Calculated properties

[DFT (r2SCAN)] HfPdAu (space group Cmmm, orthorhombic): colour CIELAB (L*) = 70, colour CIELAB (a*) = -2, colour CIELAB (b*) = -6, colour CIELAB (C*) = 6
[r2SCAN+rVV10] AuIn4S3 (space group Pmmn), (001) surface, ending in 2 S over 2 In: surface energy = 0.71 J/m²
[r2SCAN+rVV10 shifted to the HSE06 gap] C₁₆H₁₄Cl₂N₂O₂ (space group P1̄, triclinic): refractive index at long wavelengths = 1.96, electronic permittivity = 3.86, refractive index at 589 nm = 2.16, birefringence at long wavelengths = 0.810, birefringence at 589 nm = 1.171, onset of direct absorption at 1 per μm = 2.73 eV
[r2SCAN+U] Ni₂Te₃O₈ (space group C2/c, monoclinic): volume = 14.2 Å³ per atom
[DFT (r2SCAN)] KLiZrO₃ (space group Cmcm, orthorhombic): quadrupole coupling size (Li) = 0.121 MHz, highest NQR line (Li) = 0.065 MHz, field gradient Vzz (Zr) = 8.31 ×10²¹ V/m², field gradient's asymmetry (Zr) = 0.87, quadrupole coupling size (Zr) = 35.4 MHz, highest NQR line (Zr) = 9.55 MHz
[DFT (r2SCAN)] Sc4C3 (space group I-43d) (remark: without LO-TO splitting): highest zone-center phonon = 604 cm⁻¹
[DFT (r2SCAN)] Zr₅Co₂Ga (space group I4/mcm, tetragonal): formation energy = -0.26 eV per atom
[DFT (r2SCAN)] Nb₂V₅Mo₄ (space group P1̄, triclinic): width of hyperbolic range = 0.00 eV, mean interband ε2 from 800 to 2500 nm = 49
[r2SCAN+rVV10] NaCaPaS4 (space group Imma): electron mass (along b) = 2.8 m_e, electron mass (along a) = 14 m_e
[r2SCAN+rVV10] Pb₃Bi₂Po₂S₄ (space group R3̄m, rhombohedral): formation energy = -0.48 eV per atom
[r2SCAN+rVV10 shifted to the HSE06 gap] CsGdTe₂ (space group R3̄m, rhombohedral): calculated onset above band gap = 0.39 eV, onset of direct absorption at 10 per μm = 2.73 eV, direct absorption at 589 nm = 0.28 per μm, efficiency of an ideal solar cell 0.5 μm thick by direct absorption = 14.3 %
[HSE06 + spin-orbit coupling] CdC₁₀N₂H₈I₂ (space group Cmmm, orthorhombic), p-type transport: Seebeck coefficient at 600 K (doping 1e+18 per cm³) = 648 μV/K, Seebeck coefficient at 600 K (doping 1e+19 per cm³) = 450 μV/K, Seebeck coefficient at 600 K (doping 1e+20 per cm³) = 250 μV/K, Seebeck coefficient at 600 K (doping 1e+21 per cm³) = 35 μV/K
[GFN1-xTB (tight binding)] ordered Ga₀.₅Al₀.₅P₀.₃₇₅As₀.₆₂₅ (space group Cm, monoclinic): volume = 22.4 Å³ per atom
[DFT (r2SCAN)] rock-salt HfC: isotropic shear modulus = 197 GPa, isotropic Young's modulus = 468 GPa, isotropic Poisson's ratio = 0.191, elastic constant C11 = 534 GPa, elastic constant C12 = 113 GPa, elastic constant C13 = 113 GPa; vs experiment: shear modulus 195 GPa (room-temperature experiment of Brown et al. 1966), Young's modulus 424.4 GPa (ceramic, 298 K, sample density 11.94 g/cm3), Poisson's ratio 0.17 (298 K), C11 500 GPa, C12 114 GPa (B1 NaCl, 298 K)
[DFT (r2SCAN)] TaMoB3 (space group Cmcm): interband ε2 (0.5 eV) = 59, interband ε2 (0.75 eV) = 58, interband ε2 (1 eV) = 62, interband ε2 (1.25 eV) = 54, interband ε2 (1.5 eV) = 43, interband ε2 (2 eV) = 26
[DFT (PBEsol)] YBaCuFeO5 (space group P4mm) (remark: not the ground state): lowest optical phonon at the zone centre (negative if imaginary) = 87.47 cm⁻¹
[DFT (r2SCAN)] Ti₃Sn₇O₂₀ (space group Cmmm, orthorhombic), T/K = 600: frequency below which heat is carried in 100 nm grains (50%) = 104 cm-1, frequency below which heat is carried in 100 nm grains (90%) = 255 cm-1
[DFT (PBEsol)] ordered K₀.₂₅Rb₀.₇₅LiTe (space group Amm2, orthorhombic): volume = 30.9 Å³ per atom
[DFT (r2SCAN)] La₂MnPt₃Ga₄ (space group P4̄m2, tetragonal) (remark: metallic, and in good metals electrons carry most of the heat): bulk over shear modulus = 3.74, longitudinal sound speed = 3.89 km/s, transverse sound speed = 1.73 km/s, mean sound speed = 1.95 km/s, Debye temperature = 215 K, minimum lattice thermal conductivity = 0.56 W/(m K)
[strained cells' stresses (r2SCAN)] AgMg₂GaTe₄ (space group I4̄2m, tetragonal): longitudinal modulus, as AMSET was given it = 61 GPa
[DFT (PBEsol)] β-Mg2P2O7 (space group C2/m): mean distance from Mg to its 6 nearest neighbours = 2.110 Å
[DFT (r2SCAN)] Ta₇Mo (space group P4/mmm, tetragonal), under biaxial strain of -1% in the (001) plane: volume = 17.6 Å³ per atom
[DFT (r2SCAN)] CaRuZn (space group Imma, orthorhombic): field gradient Vzz (Ca) = -1.81 ×10²¹ V/m², field gradient's asymmetry (Ca) = 0.52, quadrupole coupling size (Ca) = 1.79 MHz, highest NQR line (Ca) = 0.372 MHz, field gradient Vzz (Ru) = 8.04 ×10²¹ V/m², field gradient's asymmetry (Ru) = 0.27
[r2SCAN+rVV10] PdZr2Se6 (space group C2/m): reflectance (450 nm) = 32 %, reflectance (550 nm) = 37 %, reflectance (633 nm) = 34 %, reflectance (650 nm) = 33 %
[DFT (r2SCAN)] AgPdTe (space group P4/nmm, tetragonal): states at the Fermi level per eV per atom of its element (Ag 4d) = 0.087, states at the Fermi level per eV per atom of its element (Pd 4d) = 0.45, states at the Fermi level per eV per atom of its element (Te 5s) = 0.026, states at the Fermi level per eV per atom of its element (Te 5p) = 0.70
[r2SCAN+rVV10] TlBiTeSe (space group R3m, rhombohedral): nearest neighbours (Bi–Se) = 3.01 Å, nearest neighbours (Bi–Te) = 3.11 Å, nearest neighbours (Tl–Se) = 3.18 Å
[hybrid DFT (HSE06)] RbAgBiCl6 (space group C2): calculated least direct gap = 1.64 eV, calculated band gap with spin-orbit coupling = 1.53 eV
[r2SCAN with HSE06 band edges] CaB₄S₇ (space group Pmn2₁, orthorhombic), Si incorporated on the B sublattice, Wyckoff position 4b at (0.12, 0.67, 0.37), most favourable chemical potential limit for the defect: formation energy with Fermi level in mid gap = 1.54 eV
[r2SCAN with HSE06 band edges] Cd3ZnO4 (space group Pmn21), F on O's site, site 2a at 0 0.83 0.14 (remark: Its formation energy is below zero at every Fermi level, so either the crystal takes up this defect in bulk, or a competing phase that would limit it isn't listed): transition level above valence band (+1/0) = 1.29 eV, transition level below conduction band (+1/0) = 0.01 eV
[HSE06 + spin-orbit coupling] SrPS4 (space group P-1), electrons: Seebeck coefficient at 900 K (doping 1e+18 per cm³) = -748 μV/K, Seebeck coefficient at 900 K (doping 1e+19 per cm³) = -549 μV/K, Seebeck coefficient at 900 K (doping 1e+20 per cm³) = -350 μV/K, Seebeck coefficient at 900 K (doping 1e+21 per cm³) = -148 μV/K
[r2SCAN + spin-orbit coupling] MgSc2HfO6 (space group R3), holes (remark: The holes are so heavy that they may hop rather than move in bands, which the calculation assumes): highest power factor over relaxation time (300 K) = 23 ×10¹⁰ W/(m K² s), highest power factor over relaxation time (600 K) = 25 ×10¹⁰ W/(m K² s), highest power factor over relaxation time (900 K) = 23 ×10¹⁰ W/(m K² s)
[r2SCAN+D3(BJ)] Nb₈Ga (space group Fmmm, orthorhombic): density of states within about 0.2 eV of the Fermi level = 0.865 states/eV per atom